crystal, symmetry, functional, result, lab value
TeO2, "Pnma, orthorhombic", r²SCAN+rVV10, "electrons per atom (filled shells, Te 5s) 1.4; band centre from the valence band top (filled shells, Te 5s) -8.05 eV; electrons per atom (filled shells, Te 5p) 1.9; band centre from the valence band top (filled shells, Te 5p) -4.02 eV; electrons per atom (filled shells, O 2p) 5.0; band centre from the valence band top (filled shells, O 2p) -2.52 eV", -
InSn2Bi, P4/mmm, r²SCAN+rVV10, field gradient Vzz (In) 0.97 ×10²¹ V/m²; field gradient's asymmetry (In) 0.00; quadrupole coupling size (In) 18.1 MHz; highest NQR line (In) 3.02 MHz; field gradient Vzz (Sn) 1.62 ×10²¹ V/m²; field gradient's asymmetry (Sn) 0.00, -
rubidium indium tantalum chloride (RbIn2TaCl8), "P2/m, monoclinic", r²SCAN+rVV10, hole mass (along [101]) 0.46 m_e; hole mass (along b) 0.75 m_e; hole mass (at 13° from [10−1]) 14 m_e, -
Mg2GeSe4, "I-42m, tetragonal", r²SCAN+rVV10, bulk modulus 32 GPa, -
SiO2, "Cmc2_1, orthorhombic", HSE, calculated least direct gap 7.58 eV; calculated band gap with spin-orbit coupling 7.58 eV, "SiO2 (P42/mnm): optical gap = 8.75 eV (single crystal, 290 K, optical absorption threshold); SiO2 (phase not stated): band gap = 9.0 eV (300 K)"
C2H8Cl2CoN4S2, "Cc, monoclinic", HSE, calculated least direct gap 3.79 eV, -
RhSnBi intermetallic, "F-43m, cubic", r²SCAN, interband ε2 (0.5 eV) 44; interband ε2 (0.75 eV) 23; interband ε2 (1 eV) 26; interband ε2 (1.25 eV) 25; interband ε2 (1.5 eV) 22; interband ε2 (2 eV) 22, -
francium molybdenum chloride (FrMoCl6), "C2/c, monoclinic", r²SCAN+U+rVV10, field gradient Vzz (Fr) -5.80 ×10²¹ V/m²; field gradient's asymmetry (Fr) 0.01; field gradient Vzz (Mo) 14.2 ×10²¹ V/m²; field gradient's asymmetry (Mo) 0.55; quadrupole coupling size (Mo) 7.54 MHz; highest NQR line (Mo) 2.15 MHz, -